Calculated properties

1. ullmannite (NiSbS): HSE06 theoretical band gap E$_g$ 0.00 eV [experiment: band gap = 0 eV (metallic, no gap)]
2. monoclinic Lu$_2$Br$_2$Cl in C2/m, No. 12: HSE06+D3 magnetic moment 0.00 Bohr magnetons per atom
3. orthorhombic Co$_2$F$_7$ in C222$_1$, No. 20: r²SCAN+U theoretical band gap E$_g$ 1.61 eV
4. tetragonal ZrH$_2$: r2SCAN ΔH$_f$ -0.64 eV/atom [experiment: formation enthalpy = -166.1 kJ/mol (298 K)]
5. monoclinic AlI$_2$Br in C2/m, No. 12: r²SCAN+rVV10 ρ$_{calc}$ 3.80 g/cc, decomposition energy (negative if stable) 17 meV atom⁻¹, cohesive energy 2.92 eV/atom
6. Ba2CaC6O6N6 in R-3: a hybrid's calculation of manganese's light (HSE06 ΔSCF on r²SCAN+U's structure, scaled to measurement) Mn²⁺ photoluminescence (PL) energy 2.06 eV
7. orthorhombic Ba$_3$I$_5$Cl in Amm2, No. 38: r²SCAN+rVV10 ρ$_{calc}$ 5.11 g/cc, decomposition energy (negative if stable) 7 meV atom⁻¹, cohesive energy 3.96 eV/atom
8. HfNiSi in P-62m: r2SCAN ρ$_{calc}$ 10.16 g/cc, decomposition energy (negative if stable) 74 meV atom⁻¹, cohesive energy 6.07 eV/atom, density of states at the Fermi level 0.46 per eV per atom
9. NdSn5Sb4 in #166: PBEsol ρ$_{calc}$ 6.90 g/cc, density of states at the Fermi level 0.60 per eV per atom
10. trigonal CaMg$_2$Bi$_2$ in P$\bar{3}$m1, No. 164: PBEsol (remark: without LO-TO splitting) highest phonon wavenumber at q = 0 (without LO–TO splitting) 233 cm-1
11. perovskite LaWN$_3$: DD-r²SCANH with spin-orbit coupling smallest vertical gap relative to the band gap E$_g$, both from DD-r2SCANH 0.25 eV
12. rhombohedral Ba$_5$Ca$_3$Nb$_9$O$_{27}$ in R3, No. 146: r²SCAN, from the Fermi surface ⟨ω$_p$⟩ 3.64 eV
13. monoclinic NaTaB$_2$O$_6$ in Cm, No. 8: HSE06, of the electrons alone, at long wavelengths linear birefringence 0.133, refractive index 1.678
14. rhombohedral SrMnO$_4$(NO$_3$) in R3m, No. 160: r²SCAN+rVV10 ΔH$_f$ -1.46 eV/atom
15. A15 V3Pt in Pm-3n: PBEsol Poisson's ratio from the Hill-averaged bulk and shear moduli 0.307, longitudinal wave velocity of the polycrystalline aggregate 5.965 km s⁻¹, S-wave velocity of the polycrystalline material 3.145 km s⁻¹, Θ$_D$ (elastic) 440.7 K
16. rhombohedral VSiO$_3$ in R$\bar{3}$, No. 148, bands: r2scan: constrained RPA (on r²SCAN's bands without spin) partially screened Coulomb interaction U of the frontier d bands (cRPA) 5.1 eV, on-site exchange interaction J of the frontier d bands in the constrained random-phase approximation 0.48 eV, cRPA U/W ratio of the frontier d bands 2.07